Measured properties

Fe2P4PbO14 (P-1, Z = 1, 298 K, diffraction) | measured | cell volume 255.4 Å³